Calculated properties

We ran PBE0 on MgCu2SiS4 (Pmn21, #31) and found that its computed bandgap energy is 3.76 eV. As measured, it has a band gap of 3.2 eV (orthorhombic).
We ran r²SCAN on NbGe (P213, #198) and found that its stiffness coefficient c11 is 303 GPa, its stiffness coefficient c12 is 103 GPa and its stiffness coefficient c44 is 73.9 GPa.
We ran r2SCAN+rVV10 on C4H2F2N2O3 (P212121) and found that its modulus of elasticity in shear is 7.5 GPa, its Young's modulus is 19.5 GPa, its Poisson's ratio σ is 0.30, its mass density is 2.04 g cm⁻³, its B is 13.6 GPa and its universal anisotropy index A^U is 5.9.
When ThNF (R-3m, #166) is calculated with TASK, the computed lowest direct bandgap is 3.163 eV. In the lab, it shows a band gap of 3.0 eV (approximate experimental value).
When In5Co2Zr2Sc2 (P2/m, #10) is calculated with r²SCAN, the net magnetization is 0.00 μB/atom.
When sigma-phase AlTa2 is calculated with r2SCANh, the formation energy from the elements is -0.34 eV/atom. In the lab, AlTa2 (P42/mnm) shows a formation enthalpy of -34.2 kJ/mol, or -0.118 eV/atom (298 K, Knudsen effusion mass spectrometry).
We ran r²SCAN on InBa3Te2O9 (P-3m1, #164) and found that its ρ × λ (worst axis) is 41.8 ×10⁻¹⁶ Ω m².
We ran HSE06 on the point defect F_O in CdO (Fm-3m, #225) and found that its (+1/0) charge transition level above the VBM is 0.90 eV and its (+1/0) charge transition level below the CBM is 0.00 eV.
We ran HISS on LaAgTe (P4/nmm) (remark: without LO-TO splitting) and found that its highest Γ-point phonon frequency is 145 cm⁻¹.
We ran r²SCAN on Sc3O2N (Immm, #71) and found that its imaginary dielectric function ε2 (interband only) at 0.5 eV is 18, its imaginary dielectric function ε2 (interband only) at 0.75 eV is 5.7, its imaginary dielectric function ε2 (interband only) at 1 eV is 15, its imaginary dielectric function ε2 (interband only) at 1.25 eV is 5.2, its imaginary dielectric function ε2 (interband only) at 1.5 eV is 2.7 and its imaginary dielectric function ε2 (interband only) at 2 eV is 1.3.
When AlZn2Zr2 (P4/mbm, #127) is calculated with r²SCAN, the net magnetization is 0.00 μB/atom.
When FeCuIO6 (Pc, #7) is calculated with HSE06, the computed bandgap energy is 2.75 eV.
When Ba4LiSb3O12 (Im-3m, #229) is calculated with r²SCAN, the stiffness coefficient c11 is 208 GPa, the stiffness coefficient c12 is 73.8 GPa and the stiffness coefficient c44 is 88.8 GPa.
We ran SevenNet-0 (machine-learned potential) on Rb2NaTa3Se9 (P-3m1) and found that its lowest optical phonon frequency at Γ (imaginary shown as negative) is -95.92 cm⁻¹.
When ordered YSc0.5In0.5N2 (Cmmm, #65) (biaxially strained by +2.4% in the (001) plane) is calculated with r²SCAN, the lowest optical phonon frequency at Γ (imaginary shown as negative) is -54.52 cm⁻¹.
When InGeS3 (P-31m, #162) is calculated with r2SCAN+rVV10, the electron affinity of an isolated layer is 4.42 eV, the monolayer thickness between outermost atomic centers is 3.38 Å, the layer strain upon isolation from the bulk is 0.0 %, the bulk layer spacing d is 6.55 Å and the shortest interlayer contact distance d_min is 3.73 Å.
We ran OFR2 on ordered Mg0.2Cd0.4Hg0.4S (I-4m2, #119) and found that its hole effective mass (harmonic mean over directions) is 0.275 m_e.
We ran r2SCAN+rVV10 on P6/mmm LaGa2(10-11) on I-42d CuAlTe2(110) and found that its shortest interatomic distance across the interface is 2.41 Å and its interface dipole is -1.09 eV.
When N on O's site in ilmenite-type ZnTiO3 (R-3) is calculated with HSE06 (remark: further charges may be stable), the (+3/+1) charge transition level above the VBM is 1.83 eV, the (+3/+1) charge transition level below the CBM is 3.05 eV, the (+1/-1) charge transition level above the VBM is 1.85 eV and the (+1/-1) charge transition level below the CBM is 3.03 eV.
We ran WC on ordered Cs0.5K0.5NaTe (P-3m1, #164) (remark: doubtful: it includes the strain energy of another functional's geometry) and found that its formation energy from the elements is -1.08 eV/atom.
We ran r²SCAN on hole self-trapping in BaPF7 (P-1, #2) and found that its stabilisation energy of the self-trapped state is 1.88 eV, its level position above the VBM is 4.74 eV and its lattice deformation energy is 2.86 eV.
We ran r2SCAN+rVV10 on AuSb2Xe2F12 (P-1, #2) and found that its vibrational contribution to the free energy at 50 K is 48 meV atom⁻¹, its vibrational contribution to the free energy at 100 K is 43 meV atom⁻¹, its vibrational contribution to the free energy at 200 K is 24 meV atom⁻¹, its vibrational contribution to the free energy at 298 K is -5 meV atom⁻¹, its vibrational contribution to the free energy at 600 K is -130 meV atom⁻¹ and its vibrational contribution to the free energy at 1000 K is -353 meV atom⁻¹.
When the IrCs2OCl5 (101) surface (I4mm, #107) is calculated with r²SCAN, the surface energy γ is 0.09 J m⁻².
We ran r²SCAN on SrS4O13 (C2/c, #15) and found that its max. phonon frequency is 1449 cm⁻¹, its zone-center wavenumber νLO of the highest longitudinal mode is 1449 cm⁻¹, its mean vibrational frequency is 523 cm⁻¹, its Debye temperature from the first moment of the phonon density of states is 1003 K, its width of the widest forbidden frequency range between phonon bands is 124 cm⁻¹ and its zero-point energy is 97.2 meV atom⁻¹.
When K4ZnBi2 (R-3m) (temperature: 600, bands: hse06, carriers: holes, doping: 19) is calculated with phonons at Γ and the response to a field (r2SCAN+rVV10), the static relative permittivity supplied to AMSET is 8.2 and the effective polar optical phonon energy is 14 meV.
When Mn2NiAl (I-4m2) is calculated with r2SCAN + SOC, the spin part of the magnetisation is 0.20 T.
When MoO2 (Fm-3m, #225) (600 K) is calculated with r2SCAN+U, the κ_lat is 19 W m⁻¹ K⁻¹, the isotopically pure κph is 20 W m⁻¹ K⁻¹, the lattice thermal conductivity at a crystallite size of 100 nm is 14 W m⁻¹ K⁻¹, the thermal diffusivity due to phonons is 5.2 mm²/s, the heat capacity at constant volume (Cv) is 3.75 MJ/(m³ K) and the anharmonic phonon linewidth as a percentage of phonon frequency (weighted by heat capacity) is 2.4.
We ran r2SCAN+rVV10 with HSE06 band edges on hexagonal WSe2(0001) on trigonal SrGeTeO6(0001) and found that its VBM of the film relative to the substrate is 0.821 eV and its CBM of the film relative to the substrate is -3.01 eV.
When CsInNpBr6 (P312) is calculated with r2SCAN+U, the mean atoms-in-molecules (AIM) basin volume for Cs is 41.2 Å³, the mean atoms-in-molecules (AIM) basin volume for In is 32.0 Å³, the mean atoms-in-molecules (AIM) basin volume for Np is 19.8 Å³ and the mean atoms-in-molecules (AIM) basin volume for Br is 43.2 Å³.
When Ba2Ta15O32 (R-3) is calculated with r²SCAN, the rms vibrational amplitude of barium along a single axis at T = 298 K is 0.118 Å, the rms vibrational amplitude of tantalum along a single axis at T = 298 K is 0.057 Å and the rms vibrational amplitude of oxygen along a single axis at T = 298 K is 0.076 Å.
We ran r2SCAN with hybrid band edges on amorphous Ta0.7Al0.3O1.89N0.21 on 4H-SiC (remark: a learned potential made the glass) and found that its VBM of the semiconductor relative to the insulator is 1.857 eV.
When the MnLaTeO6 (011) surface (C2/c, #15) (top layer 2 O, then 2 O and MnTe) is calculated with r2SCAN+U, the surface energy γ is 0.92 J m⁻².